PET-MAD corrected by r2SCAN, by thermodynamic integration predicts that monoclinic Rb2KYF6 has an enthalpy of fusion from a DFT-corrected potential of 90 kJ/mol, a ΔV_fus/V (interatomic potential with DFT correction) of 11.2 % and a temperature of fusion (T_fus) of 1027 K.

r2SCAN+rVV10, harmonic predicts that CsSrBi (P4/nmm) (element: Cs) has an upper bound over lower bound of the lowest forbidden phonon frequency range (DFT-r2SCAN, 1 if there is none) of 1, a ZPVE (r²SCAN) of 12.7 meV per atom, a lattice vibrational entropy (r2SCAN, T = 298 K) of 169.2 J/(mol K), an isochoric heat capacity at 298 K from r2SCAN harmonic lattice dynamics of 74.1 J/(mol K), a r2SCAN Cs-projected mean phonon frequency ⟨ω⟩ of 42 cm-1 and a 1D u_rms(Cs) at 298 K (r2SCAN+rVV10) of 0.212 Å.

PET-OMAD-S (machine-learned potential) gives aluminum nitride (AlN) an absolute entropy at 298.15 K of 21.24 J/(mol K). In the lab, AlN (P63mc) shows a standard entropy of 20.2 J/(mol K) (single crystal, 298 K).

PET-OMAD-S (machine-learned potential) predicts that rock-salt yttrium monosulfide (YS) (under 0.5 GPa pressure) has a mean linear expansion coefficient α at 300 K of 11.13 ×10⁻⁶ K⁻¹, a Grüneisen coefficient at a temperature of 300 K of 1.763, an isobaric heat capacity at 300 K of 46.32 J/(mol K) and an absolute entropy at 298.15 K of 59.14 J/(mol K).

PET-OMAD-S (machine-learned potential) predicts that cubic Pt3Au (Pm-3m, cubic) has a mean linear expansion coefficient α at 300 K of 8.649 ×10⁻⁶ K⁻¹, a Grüneisen coefficient at a temperature of 300 K of 2.379, an isobaric heat capacity at 300 K of 98.72 J/(mol K) and an absolute entropy at 298.15 K of 165.32 J/(mol K).

DFT-PBEsol predicts that perovskite-type YRh3B (Pm-3m) has a minimum optical phonon frequency ω_min at the Γ point (imaginary modes negative) of 115.3 cm-1, a mean linear expansion coefficient α at 300 K of 7.448 ×10⁻⁶ K⁻¹, a Grüneisen coefficient at a temperature of 300 K of 1.770, an isobaric heat capacity at 300 K of 111.50 J/(mol K) and an absolute entropy at 298.15 K of 144.10 J/(mol K).

DFT-PBEsol predicts that cubic HfAu2Al (Fm-3m, cubic) has a minimum optical phonon frequency ω_min at the Γ point (imaginary modes negative) of 83.43 cm-1, a mean linear expansion coefficient α at 300 K of 11.40 ×10⁻⁶ K⁻¹, an isobaric heat capacity at 300 K of 99.72 J/(mol K) and an absolute entropy at 298.15 K of 189.04 J/(mol K).

PBEsol, harmonic predicts that cubic MoZn2 (Fd-3m, cubic) (element: Zn) has a PBEsol first phonon gap edge ratio (upper/lower, 1 if gapless) of 1, a PBEsol zero-point energy of 33.8 meV per atom, a phonon entropy at 298 K calculated with the PBEsol functional of 92.7 J/(mol K), an average Zn vibrational frequency (PBEsol) of 196 cm-1, a mean force constant of Zn (PBEsol) of 169 N/m and a 1D u_rms (Zn, 0 K, PBEsol) of 0.0393 Å.

DFT-PBEsol predicts that anatase-type SnO2 (I41/amd) has an absolute entropy at 298.15 K of 58.44 J/(mol K). When SnO2 (P42/mnm) is measured, the standard entropy is 49.04 J/(mol K) (298.15 K).

r2SCAN+rVV10, harmonic, at constant volume gives tetragonal Cs2Tl3I5Br2 (P4/mmm, tetragonal) an isochoric heat capacity at 298 K from r2SCAN harmonic lattice dynamics of 296 J/(mol K).

PET-OMAD-S (machine-learned potential) predicts that wurtzite AlAs (P63mc) has a minimum optical phonon frequency ω_min at the Γ point (imaginary modes negative) of 63.19 cm-1, a mean linear expansion coefficient α at 300 K of 2.341 ×10⁻⁶ K⁻¹, an α⊥c(300 K) of 3.691 ×10⁻⁶ K⁻¹, a linear expansion coefficient α∥c at 300 K of -0.358 ×10⁻⁶ K⁻¹, a Grüneisen coefficient at a temperature of 300 K of 0.305 and an isobaric heat capacity at 300 K of 44.36 J/(mol K). Experimentally, AlAs (F-43m) has a linear thermal expansion coefficient of 5.2 10⁻⁶/K (300 K), a Grüneisen parameter of 0.66 (high-temperature value, thermal expansion) and a heat capacity of 43.2 J/(mol K) (300 K, handbook value).

PET-OMAD-S (machine-learned potential) predicts that ScAlN2 (R-3m) has a minimum optical phonon frequency ω_min at the Γ point (imaginary modes negative) of 211.9 cm-1, a mean linear expansion coefficient α at 300 K of 7.660 ×10⁻⁶ K⁻¹, an α⊥c(300 K) of 7.855 ×10⁻⁶ K⁻¹, a linear expansion coefficient α∥c at 300 K of 7.271 ×10⁻⁶ K⁻¹, a Grüneisen coefficient at a temperature of 300 K of 1.692 and an isobaric heat capacity at 300 K of 72.64 J/(mol K).

DFT-PBEsol gives wurtzite BeO (P63mc) (at 6 GPa) a minimum optical phonon frequency ω_min at the Γ point (imaginary modes negative) of 324.3 cm-1, a mean linear expansion coefficient α at 300 K of 3.685 ×10⁻⁶ K⁻¹, an α⊥c(300 K) of 3.871 ×10⁻⁶ K⁻¹, a linear expansion coefficient α∥c at 300 K of 3.313 ×10⁻⁶ K⁻¹, a Grüneisen coefficient at a temperature of 300 K of 0.857 and an isobaric heat capacity at 300 K of 25.02 J/(mol K). Experiment gives BeO (P63mc) at ambient pressure a linear thermal expansion coefficient of 8.9 10⁻⁶/K (ceramic, 298 to 1273 K, nominally 99.5% pure), a linear thermal expansion coefficient of 7.8 10⁻⁶/K (in the basal plane, 301 to 747 K), a linear thermal expansion coefficient of 6.3 10⁻⁶/K (along c, 301 to 525 K), a Grüneisen parameter of 1.27 and a heat capacity of 25.6 J/(mol K) (298.15 K, evaluated compilation).

PBEsol, harmonic predicts that half-Heusler MgCuSb (element: Sb) has a PBEsol first phonon gap edge ratio (upper/lower, 1 if gapless) of 1.27, a PBEsol zero-point energy of 29.4 meV per atom, a phonon entropy at 298 K calculated with the PBEsol functional of 104.1 J/(mol K), a constant-volume heat capacity at 298 K (PBEsol, harmonic approximation) of 70.8 J/(mol K), an average Sb vibrational frequency (PBEsol) of 118 cm-1 and a 1D u_rms (Sb, 298 K, PBEsol) of 0.086 Å.

PET-OMAD-S (machine-learned potential) gives pyrite-type ruthenium diselenide (RuSe2) a minimum optical phonon frequency ω_min at the Γ point (imaginary modes negative) of 131.4 cm-1, a mean linear expansion coefficient α at 300 K of 8.338 ×10⁻⁶ K⁻¹, a Grüneisen coefficient at a temperature of 300 K of 1.637, an isobaric heat capacity at 300 K of 69.57 J/(mol K) and an absolute entropy at 298.15 K of 81.81 J/(mol K). In the lab, it shows a linear thermal expansion coefficient of 8.87 10⁻⁶/K (powder, 298 K, X-ray diffraction), a heat capacity of 69.87 J/(mol K) (298.15 K, adiabatic calorimetry) and a standard entropy of 81.6 J/(mol K) (pyrite type, 298 K).

DFT-PBEsol predicts that rock-salt scandium arsenide (ScAs) (under 15 GPa pressure) has a mean linear expansion coefficient α at 300 K of 6.124 ×10⁻⁶ K⁻¹, a Grüneisen coefficient at a temperature of 300 K of 1.280, an isobaric heat capacity at 300 K of 45.28 J/(mol K) and an absolute entropy at 298.15 K of 51.38 J/(mol K).

DFT-PBEsol predicts that LaPb3 (Pm-3m) (at 8 GPa) has a minimum optical phonon frequency ω_min at the Γ point (imaginary modes negative) of 74.50 cm-1, a mean linear expansion coefficient α at 300 K of 10.60 ×10⁻⁶ K⁻¹, a Grüneisen coefficient at a temperature of 300 K of 1.809, an isobaric heat capacity at 300 K of 101.52 J/(mol K) and an absolute entropy at 298.15 K of 195.04 J/(mol K). As measured, LaPb3 (Pm-3m) at ambient pressure has a linear thermal expansion coefficient of 17.7 10⁻⁶/K (298 K, thermal expansion measured between 77 and 900 K).

PBEsol, harmonic predicts that trigonal CaLu2O2F4 (P-3m1, trigonal) has a PBEsol first phonon gap edge ratio (upper/lower, 1 if gapless) of 1, a PBEsol zero-point energy of 51.4 meV per atom, a phonon entropy at 298 K calculated with the PBEsol functional of 211.5 J/(mol K) and a constant-volume heat capacity at 298 K (PBEsol, harmonic approximation) of 189.9 J/(mol K).

PBEsol, quasi-harmonic to first order, at constant pressure, with the electrons' part, if any predicts that rhombohedral K4BaP2 (R3m, rhombohedral) has a constant-pressure heat capacity at 300 K calculated with PBEsol of 177.1 J/(mol K).

PET-MAD, harmonic (on a structure that the potential relaxed and DFT didn't) gives rhombohedral ordered Na0.8Li0.2F (R-3m, rhombohedral) (element: Li) an ω_upper/ω_lower of the lowest phonon gap (MLIP, 1 if none) of 1, a zero-point vibrational energy (ZPVE) from a machine-learning interatomic potential of 45.4 meV per atom, a vibrational entropy at 298 K by a learned potential of 48.0 J/(mol K), a harmonic vibrational heat capacity at T = 298 K using a machine-learning force field (MLFF) of 44.2 J/(mol K), a Li-projected average phonon frequency ⟨ω⟩ (ML potential) of 270 cm-1 and an rms displacement of Li along one axis at 298 K from a machine-learned potential of 0.177 Å.

r2SCAN, quasi-harmonic to first order, at constant pressure, with the electrons' part, if any predicts that trigonal MoZn9 (P-3m1, trigonal) has a Cp(300 K) from r2SCAN of 250 J/(mol K).

PBEsol, quasi-harmonic to first order, at constant pressure, with the electrons' part, if any predicts that orthorhombic SrGd2B2N4 (Immm, orthorhombic) has a constant-pressure heat capacity at 300 K calculated with PBEsol of 167.4 J/(mol K).

a learned potential, harmonic, on a structure that the potential relaxed and DFT didn't predicts that rhombohedral Ca2PbMoO6 (R3, rhombohedral) has an ω_upper/ω_lower of the lowest phonon gap (MLIP, 1 if none) of 1.1, a zero-point vibrational energy (ZPVE) from a machine-learning interatomic potential of 60.7 meV per atom and a vibrational entropy at 298 K by a learned potential of 221 J/(mol K).

PET-OMat, anharmonic (SCPH), at 300 K, on a structure that the potential relaxed and DFT didn't gives orthorhombic La3Si3F2 (Cmcm, orthorhombic) (temperature: 300) a mean atomic volume at 300 K by SCPH with a machine-learned force field (MLFF) of 21.28 Å³ per atom and a vibrational entropy at 300 K from SCPH with a machine-learning potential of 252.0 J/(mol K).